Within evGW0 from PBE, Na$_2$PtS$_2$ in C2/m, no. 12 is found to have a least direct gap by evGW0 of 3.18 eV.

When SnS (orthorhombic, Pnma) is measured, the smallest direct gap is 1.3 eV. Within evGW0 from PBE, beta-SnS in Cmcm is found to have a least direct gap by evGW0 of 1.13 eV.

Within evGW0 from PBE, Sr$_3$SnS$_4$ in R3m, no. 160 is found to have a least direct gap by evGW0 of 2.11 eV.

Within evGW0 from r²SCAN, Li$_4$Ca$_3$Si$_2$N$_6$ in C2/m, no. 12 is found to have a least direct gap by evGW0 of 4.64 eV.

In the lab, AlSnO(BO3) (Pnma) shows a band gap of 3.69 eV (powder, UV/Vis diffuse reflectance). AlSnO(BO$_3$) in Pnma, no. 62 was studied in evGW0 from r²SCAN, where its least direct gap by evGW0 equals 4.62 eV.

Measurements on NaLiZnS2 (alloy, P-3m1) find a band gap of 3.41 eV (UV-Vis transmission). Within evGW0 from r²SCAN, NaLiZnS$_2$ in P3m1, no. 156 is found to have a least direct gap by evGW0 of 4.08 eV.

In experiments on As2O3 (P21/c), the band gap is 4.0 eV (monoclinic). claudetite (arsenic trioxide) was studied in evGW0 from r²SCAN, where its least direct gap by evGW0 equals 6.39 eV.

Measurements on NaTaO3 (orthorhombic perovskite, Pnma) find a band gap of 4.0 eV. Within evGW0 from r²SCAN, sodium tantalate in R3c, no. 161 is found to have a least direct gap by evGW0 of 5.11 eV.

In the lab, LiGaO2 (Pna21) shows a band gap of 5.2 eV. Within evGW0 from r²SCAN, LiGaO2 in I-42d is found to have a least direct gap by evGW0 of 6.50 eV.

Within evGW0 from r²SCAN, Cd3Ti4S8Cl6 in P-3 is found to have a least direct gap by evGW0 of 1.39 eV.

Mg(SO3F)2·2H2O in P21/c was studied in evGW0 from r²SCAN, where its least direct gap by evGW0 equals 10.88 eV.

BaZnOTe in R3m was studied in evGW0 from PBE, where its least direct gap by evGW0 equals 3.41 eV.